Computed values

crystal	symmetry	system	functional	result	experimental value
Al	Fm-3m	-	PET-OMAD-S (machine-learned potential)	mean linear expansion coefficient α at 300 K 17.54 10⁻⁶/K; average Grüneisen parameter at 300 K 1.837; heat capacity at constant pressure (300 K) 23.43 J/(mol K); entropy at 298.15 K 26.52 J/(mol K)	linear thermal expansion coefficient = 24 10⁻⁶/K (fibre), Grüneisen parameter = 2.22 (298 K, from compiled expansion), heat capacity = 23.7 J/(mol K) (fcc, 298 K), standard entropy = 28.3 J/(mol K) (fcc, 298 K)
Na2AgI4	Cm	-	PET-MAD, harmonic, on a structure that the potential relaxed and DFT didn't	upper-to-lower edge frequency ratio of the lowest phonon band gap (machine-learning potential, 1 if no gap) 1.08; E_ZP (ML potential) 15.2 meV/atom; vibrational entropy at 298 K by a learned potential 366.8 J/(mol K)	-
rock-salt SrS	Fm-3m	-	DFT (PBEsol)	mean linear expansion coefficient α at 300 K 13.36 10⁻⁶/K; average Grüneisen parameter at 300 K 1.452; heat capacity at constant pressure (300 K) 48.10 J/(mol K); entropy at 298.15 K 67.74 J/(mol K)	linear thermal expansion coefficient = 14 10⁻⁶/K (rock salt, 298 K), heat capacity = 48.6 J/(mol K) (cubic), standard entropy = 68.2 J/(mol K) (298.15 K, evaluated compilation)
PtAs₂ (platinum diarsenide)	Pa3̄	-	PET-OMAD-S (machine-learned potential)	wavenumber of the lowest-lying optical phonon at the Brillouin zone centre (negative if imaginary) 98.56 cm⁻¹; mean linear expansion coefficient α at 300 K 7.784 10⁻⁶/K; average Grüneisen parameter at 300 K 1.534; heat capacity at constant pressure (300 K) 70.50 J/(mol K); entropy at 298.15 K 92.64 J/(mol K)	-
KNaAl₂Se₄	I422	element: Na	PBEsol, harmonic	upper bound over lower bound of the lowest phononic bandgap from DFT-PBEsol (taken as 1 without a gap) 1.4; ZPE (PBEsol) 31.0 meV/atom; vibrational entropy at 298 K (PBEsol) 296.0 J/(mol K); average Na vibrational frequency (PBEsol) 85 cm⁻¹; sodium mean force constant ⟨F⟩ calculated with PBEsol 13 N/m	-
TlBAs₂	I4̄2d	-	r2SCAN, harmonic	ratio of the frequencies just above and just below the lowest phonon gap in r2SCAN (1 for a gapless spectrum) 2.02; phonon zero-point energy computed with the r2SCAN functional 44.9 meV/atom; r2SCAN vibrational entropy at 298 K 123.2 J/(mol K); r²SCAN-calculated harmonic lattice heat capacity C_v at 298 K 86.0 J/(mol K)	-
ScPtAl	Pnma	-	PET-MAD, by thermodynamic integration	melting temperature from a universal interatomic potential 1811 K; heat of fusion by a universal potential 84.0 kJ/mol; solid-to-liquid volume change predicted by a foundation-model potential 5.4 %	-
RbLaNb₂O₇	Ima2	element: Rb	a learned potential, harmonic, on a structure that the potential relaxed and DFT didn't	upper-to-lower edge frequency ratio of the lowest phonon band gap (machine-learning potential, 1 if no gap) 1.02; E_ZP (ML potential) 61.1 meV/atom; vibrational entropy at 298 K by a learned potential 266 J/(mol K); Rb phonon band center (MLIP) 62 cm⁻¹	-
PdAgH	P4/mmm	element: H	a learned potential, harmonic, at constant volume, on a structure that the potential relaxed and DFT didn't	lattice specific heat C_v at 298 K (harmonic phonons, ML potential) 63.3 J/(mol K)	-
SrOsSi₃	I4mm	-	PBEsol, quasi-harmonic to first order, at constant pressure, with the electrons' part, if any	isobaric heat capacity C_p at 300 K (PBEsol) 116.5 J/(mol K)	-
YAgS₂	R3̄m	-	r2SCAN, harmonic, at constant volume	r²SCAN-calculated harmonic lattice heat capacity C_v at 298 K 94.0 J/(mol K)	-
Zr₂CuSb₃	P4̄m2	-	PBEsol, quasi-harmonic to first order, at constant pressure, with the electrons' part, if any	isobaric heat capacity C_p at 300 K (PBEsol) 148.8 J/(mol K)	-
AuCu3-type ScIn₃	Pm3̄m	-	DFT (PBEsol)	wavenumber of the lowest-lying optical phonon at the Brillouin zone centre (negative if imaginary) 90.38 cm⁻¹; mean linear expansion coefficient α at 300 K 19.00 10⁻⁶/K; average Grüneisen parameter at 300 K 2.029; heat capacity at constant pressure (300 K) 101.72 J/(mol K); entropy at 298.15 K 169.84 J/(mol K)	-
B₂AsN	P4̄m2	-	PET-OMAD-S (machine-learned potential)	mean linear expansion coefficient α at 300 K 5.576 10⁻⁶/K; average Grüneisen parameter at 300 K 1.219; heat capacity at constant pressure (300 K) 61.68 J/(mol K); entropy at 298.15 K 47.44 J/(mol K)	-
Fr2PdBr4	P4/mmm	-	r2SCAN+rVV10, harmonic	ratio of the frequencies just above and just below the lowest phonon gap in r2SCAN (1 for a gapless spectrum) 1.41; phonon zero-point energy computed with the r2SCAN functional 17.1 meV/atom; r2SCAN vibrational entropy at 298 K 362.6 J/(mol K)	-
AgGaSe₂ (AGSe)	P4̄m2	element: Ag	a learned potential, harmonic, at constant volume, on a structure that the potential relaxed and DFT didn't	lattice specific heat C_v at 298 K (harmonic phonons, ML potential) 94.8 J/(mol K)	-
Ga₂S₃ (gallium(III) sulfide)	R3̄c	-	PET-OMAD-S (machine-learned potential)	wavenumber of the lowest-lying optical phonon at the Brillouin zone centre (negative if imaginary) 68.45 cm⁻¹; mean linear expansion coefficient α at 300 K 11.19 10⁻⁶/K; average Grüneisen parameter at 300 K 1.450; heat capacity at constant pressure (300 K) 115.35 J/(mol K); entropy at 298.15 K 147.25 J/(mol K)	Ga2S3 (Cc): heat capacity = 25 cal/(mol K) (298 K), standard entropy = 139.8 J/(mol K) (298 K)
YNbN₂I₂	P2₁/m	-	PET-MAD, harmonic (on a structure that the potential relaxed and DFT didn't)	upper-to-lower edge frequency ratio of the lowest phonon band gap (machine-learning potential, 1 if no gap) 1.06; E_ZP (ML potential) 49.7 meV/atom; vibrational entropy at 298 K by a learned potential 186.6 J/(mol K); lattice specific heat C_v at 298 K (harmonic phonons, ML potential) 124.8 J/(mol K)	-
ErPdB₄	I4/mmm	-	a learned potential, harmonic, on a structure that the potential relaxed and DFT didn't	upper-to-lower edge frequency ratio of the lowest phonon band gap (machine-learning potential, 1 if no gap) 1.06; E_ZP (ML potential) 83.8 meV/atom; vibrational entropy at 298 K by a learned potential 106.8 J/(mol K)	-
TiP₂ (titanium diphosphide)	P4/nmm	-	PBEsol, quasi-harmonic to first order, at constant pressure	isobaric heat capacity C_p at 300 K (PBEsol) 66.0 J/(mol K)	-
LiAlO2	P-3m1	-	r2SCAN, harmonic	ratio of the frequencies just above and just below the lowest phonon gap in r2SCAN (1 for a gapless spectrum) 1; phonon zero-point energy computed with the r2SCAN functional 84.8 meV/atom; r2SCAN vibrational entropy at 298 K 47.2 J/(mol K)	LiAlO2 (phase not stated): standard entropy = 53.35 J/(mol K) (298 K)
HfIrGe	Pnma	element: Ge	a learned potential, harmonic, at constant volume, on a structure that the potential relaxed and DFT didn't	lattice specific heat C_v at 298 K (harmonic phonons, ML potential) 71.1 J/(mol K)	-
orthorhombic iron diselenide (FeSe2)	-	-	DFT (PBEsol)	mean linear expansion coefficient α at 300 K 8.485 10⁻⁶/K; average Grüneisen parameter at 300 K 1.509; heat capacity at constant pressure (300 K) 68.25 J/(mol K); entropy at 298.15 K 76.29 J/(mol K)	heat capacity = 72.9 J/(mol K) (298 K), standard entropy = 86.82 J/(mol K) (298 K)
heazlewoodite (trinickel disulfide)	-	double counting: fixed, kelvin: 600	PBEsol+DMFT at 600 K with a fixed double counting, paramagnetic	energy gap from paramagnetic DMFT 0.0 eV; mass enhancement m*/m from DFT+DMFT 1.5; linear specific-heat coefficient γ (DMFT, per f.u.) 7.7 mJ/(mol K²); max. long-lived local moment m_z (DMFT, PM phase) 0.1 μ_B; maximum instantaneous local moment along a single axis (DMFT) 1.04 μ_B	Ni3S2 (R32): band gap = 0 eV (a metal, no gap), Sommerfeld coefficient = 8.1 mJ/(mol K²) (at low temperatures, by heat-pulse calorimetry)